Simulation summary

crystal  symmetry  system  experiment  method  remark  calculated electronic band gap [eV]
Bi6FeNb3O18  P1, No. 1  -  -  hybrid DFT (HSE06)  -  3.59
MnInCrS4  Imma, No. 74  -  -  hybrid DFT (HSE06)  -  2.25
Ba2ScWO6  R-3m, No. 166  -  -  GW (G0W0@HSE06)  -  1.05
Tb2SiI2  P-3m1, No. 164  -  -  hybrid DFT (HSE06)  4f levels left out  0.32
(1 1 0)-oriented LaCoPdSb2 surface  P4/nmm, No. 129  slab thickness = 9.0 Å  -  DFT (r2SCAN)  -  0.00
(1 1 0)-oriented Mg2PdBi surface  P4/mmm, No. 123  slab thickness = 4.6 Å  -  hybrid DFT (HSE06)  -  0.00
Cs5TaO4Cl2  Amm2  -  -  hybrid DFT (HSE06)  -  5.34
Sr5N2Se2  C2/m, No. 12  pressure: 4 GPa  -  N12-SX  -  1.65
MnNi2Al  Cmmm  on the lattice of MnPt2Al  -  hybrid DFT (HSE06)  -  0.00
Al4SiC4  P63mc  -  band gap 2.5 eV (hexagonal wurtzite-type Al4SiC4, phase modulated spectroscopic ellipsometry)  hybrid DFT (HSE06)  -  1.93
PdTlPb  Fmmm, No. 69  -  -  DFT (r2SCAN)  -  0.00
Heusler Ru2HfSn  -  -  -  B3LYP  -  0.56
KLiBe2As2  P-3m1, No. 164  -  -  DFT (r2SCAN)  -  1.61
Ni13In9  P-3m1, No. 164  -  -  DFT (r2SCAN)  -  0.00
LaScNi2As2  P-3m1  -  -  DFT (r2SCAN)  -  0.00
Ta3AlC  Cmcm, No. 63  -  -  DFT (r2SCAN)  -  0.00